Computed values

Within r²SCAN, L10 NbIr (-1.5% [100] uniaxial strain) is found to have a cell volume per atom of 16 Å³ per atom. Experiment gives unstrained NbIr (P4/mmm) a volume of 15.65 Å³/atom (diffraction).
C2H9FeNO7P2 (space group P-1) was studied in HSE06, where its computed minimum direct energy gap equals 4.22 eV.
intermetallic Ir3Cu4Al3 (space group P-1, triclinic) was studied in optB88-vdW, where its N(E) within ~0.4 eV of EF equals 0.474 states/eV per atom.
Within r²SCAN, InHf5S8 (indium hafnium sulfide) (space group C2/m, monoclinic) is found to have an absorptive part of the interband relative permittivity at 0.5 eV of 33, an absorptive part of the interband relative permittivity at 0.75 eV of 22, an absorptive part of the interband relative permittivity at 1 eV of 17, an absorptive part of the interband relative permittivity at 1.25 eV of 14, an absorptive part of the interband relative permittivity at 1.5 eV of 11 and an absorptive part of the interband relative permittivity at 2 eV of 4.0.
anatase TiO2 (space group I4_1/amd, tetragonal) (-0.75% [100] uniaxial strain) was studied in PBEsol, where its lowest Γ-point phonon frequency excluding acoustic modes (imaginary reported as negative) equals 134.5 cm^-1, its average electronic part of the relative permittivity equals 6.646 and its n_avg (long-wavelength limit, mean over directions) equals 2.578. When unstrained TiO2 (anatase, I41/amd) is measured, the electronic permittivity is 6.25 (at 600 nm) and the refractive index is 2.55 (visible).
Within r²SCAN+D4, monoclinic Bi2O3 (biaxially strained by -0.8% in the (001) plane) is found to have an average electronic part of the relative permittivity of 5.986 and a n_avg (long-wavelength limit, mean over directions) of 2.447. In the lab, unstrained Bi2O3 (monoclinic, P21/c) shows a refractive index of 2.45 (at 589 nm, only one index listed).
Within phonons at Γ and the response to a field (r²SCAN), MgCdTe2 (magnesium cadmium telluride) (space group I-42d, tetragonal) (temperature: 600, bands: hse06, carriers: electrons, doping: 19) is found to have a static dielectric constant used in AMSET of 8.8 and an effective polar optical phonon energy ħω_po of 23 meV.
intermetallic LaRu2Al3 (space group Cmcm, orthorhombic) was studied in r²SCAN, where its 5d orbital population per La atom (occupied states) equals 2.1, its centre of gravity of the occupied La 5d states with respect to the Fermi energy equals -2.10 eV, its 4f orbital population per La atom (occupied states) equals 0.2, its centre of gravity of the occupied La 4f states with respect to the Fermi energy equals -1.52 eV, its 4d orbital population per Ru atom (occupied states) equals 7.6 and its centre of gravity of the occupied Ru 4d states with respect to the Fermi energy equals -2.10 eV.